DFT results

Hg2AsCl2 [C2/m], neutral mercury vacancy (next to 1 As and 1 Cl), supercell size: 40 atoms by LDA -> calculated widest DOS gap near the Fermi level EF 0.842 eV, calculated ε(lowest unoccupied) − ε(highest occupied) 0.143 eV
tellurium trioxide (TeO3) [R-3c], vanadium on the tellurium site, substituted fraction x = 1/8 by TASK -> calculated widest DOS gap near the Fermi level EF 2.347 eV, calculated ε(lowest unoccupied) − ε(highest occupied) 0.000 eV; vs experiment: undoped TeO3 (R-3c): band gap 3.1 eV (reanalysis of a published diffuse reflectance spectrum)